Task: estimate the DFT-r2SCAN result for Cu2GeHgSeTe3 (space group Cm).
Answer: volume 27 Å³/atom

Task: estimate the DFT-r2SCAN result for Ga3O7SrY (space group Cmm2).
Answer: volume 14 Å³/atom

Task: estimate the DFT-r2SCAN result for AgRuSnZn (space group F-43m).
Answer: volume 16 Å³/atom

Task: estimate the DFT-r2SCAN result for Ge6Mn6Y (space group P6/mmm).
Answer: volume 15 Å³/atom

Task: estimate the DFT-PBEsol result for tungsten(V) oxide (W2O5) (space group C2/c) (-1% (001) biaxial strain).
Answer: volume 12 Å³/atom

Q: What does DFT-r2SCAN give for AgS4Sn2Y (space group P2/m)?
A: The volume is 23 Å³/atom.

Q: What does PET-MAD-S 1.6 (machine-learned potential) give for LaNi4O10Y3 (space group Pm)?
A: The volume is 12 Å³/atom.

Task: estimate the DFT (LDA) result for Ca2RuO4 (space group I4/mmm).
Answer: volume 12 Å³/atom
In the lab, Ca2RuO4 (Pbca) shows a volume of 12.69 Å³/atom (diffraction).

Q: What does DFT-r2SCAN give for SbSnV (space group Fmmm)?
A: The volume is 21 Å³/atom.

Q: What does r²SCAN+rVV10 give for S8Te6W7 (space group P-6)?
A: The volume is 23 Å³/atom.

Q: What does DFT-r2SCAN give for tungsten digermanide (WGe2) (space group I4/mmm)?
A: The volume is 15 Å³/atom.

Task: estimate the r²SCAN+D4 result for AgSeO3 (space group P21/m) (+4.5% biaxial strain in the (001) plane).
Answer: volume 13 Å³/atom

Task: estimate the DFT-r2SCAN result for Ba8Fe3N8 (space group C2/m).
Answer: volume 22 Å³/atom

Task: estimate the SevenNet-l3i5 (machine-learned potential) result for CoNi2Pt (space group P4mm).
Answer: volume 12 Å³/atom

Task: estimate the PET-OMat-S (machine-learned potential) result for GeSi4Sn (space group P3m1) (under 2 GPa).
Answer: volume 23 Å³/atom

Task: estimate the DFT-r2SCAN result for 2H-WSe2 (space group P63/mmc).
Answer: volume 22 Å³/atom
When it is measured, the volume is 20.26 Å³/atom (diffraction).

Q: What does r²SCAN+rVV10 give for Bi2La5Sn (space group Pbam)?
A: The volume is 34 Å³/atom.

Q: What does DFT-r2SCAN give for AuNNb2V (space group P4/mmm)?
A: The volume is 14 Å³/atom.

Q: What does DFT-HSE06 give for BiCdFSr (space group P4/nmm) (+2% [110] uniaxial strain)?
A: The volume is 25 Å³/atom.

Task: estimate the DFT-r2SCAN result for AgCu3O4 (space group P42/m).
Answer: volume 11 Å³/atom

Task: estimate the DFT-PBEsol result for AuCu4Hf (space group F-43m) (under 4 GPa).
Answer: volume 13 Å³/atom

Q: What does DFT-HSE06 give for CaLa4Mg5 (space group P2/m)?
A: The volume is 32 Å³/atom.

Task: estimate the DFT-PBEsol result for Ru4Ta5W (space group P4/mmm).
Answer: volume 16 Å³/atom

Q: What does PET-OMat-S (machine-learned potential) give for Al4Ni (space group I4/m)?
A: The volume is 15 Å³/atom.